formula	unit-cell volume (experimental) [Å³]
Zr2Te4Cl2O11 (P-1, 38 atoms per cell, 100 K, diffraction)	644.3
PtSe2 (P-3m1, Z = 1, diffraction)	61.14
GaCl2 (Pnna, 24 atoms per cell, diffraction)	670
TiB2 (AlB2 type (C32), P6/mmm, 3 atoms per cell, X-ray diffraction)	25.48
CaBe2Ge2 (CaBe2Ge2 type, P4/nmm, 10 atoms per cell, X-ray diffraction)	160.3
LiZnP (F-43m, 12 atoms per cell, experimental value quoted from Pearson's Handbook)	193
SiC (α-SiC XIV, rhombohedral, R3m, Z = 39, hexagonal axes)	805.5
CrHO2 (R3m, hexagonal axes, 12 atoms per cell, 300 K, diffraction)	102.8
UO2 (fluorite type, Fm-3m, 12 atoms per cell)	163.6
MgGa2O4 (spinel, Fd-3m, 56 atoms per cell, single crystal, mainly inverse cation distribution)	567.9
Eu2CuTe2S2O14 (P-1, Z = 1, 298 K, diffraction)	288.4
Pb7ClF6 (P-6, Z = 2, diffraction)	363.7
Ce11O20 (P-1, Z = 1, diffraction)	457.1
KFe11O17 (D5_6, P63/mmc, 58 atoms per cell)	722.7
Ca3Si2O7 (Ima2, 96 atoms per cell, diffraction)	1276
C16H26FeSe2Si2 (P-1, 47 atoms per cell, 200 K, diffraction)	505.9
CaMoO4 (I41/a, 24 atoms per cell, diffraction)	311.6
LuNi4 (P3112, 45 atoms per cell, diffraction)	626.6
ScP (NaCl type, Fm-3m, 8 atoms per cell, powder)	150
Tb2InGe2 (P4/mbm, Z = 2, 120 K, diffraction)	225
LiZnSb (P63mc, 6 atoms per cell, powder XRD)	121.5
Tl2S (R3, hexagonal axes, 81 atoms per cell, diffraction)	2325
NbCoSb (half-Heusler, F-43m, 12 atoms per cell, polycrystal, hot pressed at 1100 C, trace Nb3Sb, X-ray diffraction)	205
GdPS (Pnma, Z = 8, diffraction)	485.5